First-principles data

anisotropic Eliashberg theory in PBEsol run on LaThBeSi3 (space group Pmm2) finished: anisotropic Eliashberg Tc = 0.0 K
DFT-PBE run on Os7ZnB2 (space group P3m1) finished: average volume per atom = 12.8 Å^3/atom
DFT (r2SCAN) run on SrZnOSe (space group P63mc) finished: density = 4.98 g/cm³, energy relative to the most stable decomposition products = 0 meV/atom, cohesive energy = 4.16 eV atom⁻¹
phonons alone in PBEsol, at 300 K run on CsCl-type YAl finished: electron mean free path λ (300 K) = 11.8 nm
r²SCAN+rVV10 run on thallium monotelluride (space group R3m) finished: total magnetic moment per atom = 0.00 μ_B/atom
PET-OMAD-S (machine-learned potential) run on aluminum nitride finished: bulk modulus K = 193 GPa [lab value: bulk modulus = 211 GPa]
DFT (r2SCAN) run on alpha-Sr2CrO4 (space group I4/mmm) finished: total magnetic moment per atom = 0.00 μ_B/atom
rev-vdW-DF2 run on D022-TiGa3, +1% isotropic strain within the (001) plane finished: DOS near EF (about ±0.2 eV) = 0.393 states/eV per atom, mean Fermi speed = 5.165 10⁵ m/s, E(ε) − E(0) = 2.221 meV/atom, average in-plane stress (tensile positive) = 2.396 GPa
r²SCAN+rVV10 run on Rb2LiAgPo2 (space group P-4m2) finished: bulk modulus K = 21 GPa
AM05 run on hexagonal close-packed yttrium (remark: without LO-TO splitting) finished: maximum zone-center phonon frequency (no LO-TO splitting) = 156 cm⁻¹
r²SCAN+rVV10 run on costibite cobalt antimony sulfide (space group Pmn21) finished: average volume per atom = 16.8 Å^3/atom [lab value: volume = 17.15 Å³/atom (diffraction)]
DFT-PBEsol run on CrB-type NbB (space group Cmcm) finished: density = 7.674 g/cm³, mean nearest-neighbour distance = 2.136 Å, lattice constant a = 3.278 Å, lattice constant b = 8.688 Å, c = 3.152 Å, ⟨dNN⟩ (Nb site, 7-fold coordination) = 2.426 Å [lab value: density = 7.5 g/cm³ (theoretical (X-ray) density), a = 3.296, b = 8.722, c = 3.165 Å (polycrystal, 295 K, powder X-ray diffraction, on the paper's own axes)]
PBEsol+DMFT at 600 K, paramagnetic run on NiFe2F6 (space group C2/m), double counting: following, kelvin: 600 finished: gap in the paramagnetic DMFT spectral function = 5.3 eV, largest dynamically screened local magnetic moment along a single axis in the paramagnetic phase (DMFT) = 3.9 μB, maximum root-mean-square z component of the instantaneous local moment in DMFT = 3.93 μB
DFT-PBEsol run on platinum dibismuthide (space group Pa-3), same cell size and shape as PtSb2 finished: mean nearest-neighbour distance = 2.668 Å, ⟨dNN⟩ (Bi site, 4-fold coordination) = 2.730 Å
DFT (r2SCAN) run on Tc4Fe2GeSb (space group R-3m) finished: average volume per atom = 14.2 Å^3/atom
MACE-MPA-0 (machine-learned potential) run on HfZr3N4 (space group Cmmm) finished: average volume per atom = 12.1 Å^3/atom
r²SCAN+rVV10 run on Cu2ZrCl6 (space group Cm) finished: average volume per atom = 22.9 Å^3/atom
DFT (r2SCAN) run on Cu2ThO4 (space group I41/a) finished: density = 8.44 g/cm³, energy relative to the most stable decomposition products = 75 meV/atom, cohesive energy = 5.74 eV atom⁻¹
HSE06@PBE run on β-beryllium oxide finished: calculated electronic band gap = 9.04 eV [lab value: BeO (wurtzite, P63mc): band gap = 10.59 eV]
rVV10 run on AuCu2In (space group P3m1), same cell size and shape as AuAg2In (remark: doubtful) finished: mean Fermi speed = 9.036 10⁵ m/s
r²SCAN+rVV10 run on CsTaTe3 (space group P63/mmc) finished: average volume per atom = 35.6 Å^3/atom
hybrid DFT (HSE06) run on Ti4SSe7, nanosheet, same cell size and shape as Sn4SSe7 finished: calculated electronic band gap = 1.19 eV
DFT (r2SCAN) run on NaCuFe2S4 (space group Cm) finished: density = 3.09 g/cm³, cohesive energy = 3.95 eV atom⁻¹
DFT (r2SCAN) run on UPtIn (space group P-62m), element: H finished: average binding energy of interstitial H = 0.18 eV atom⁻¹, relative volume change on filling with hydrogen = 3.1 %, number of H atoms inserted per formula unit = 0.67, energy above competing phases after full H insertion = 32 meV/atom, average volume change per H atom added = 3.1 Å^3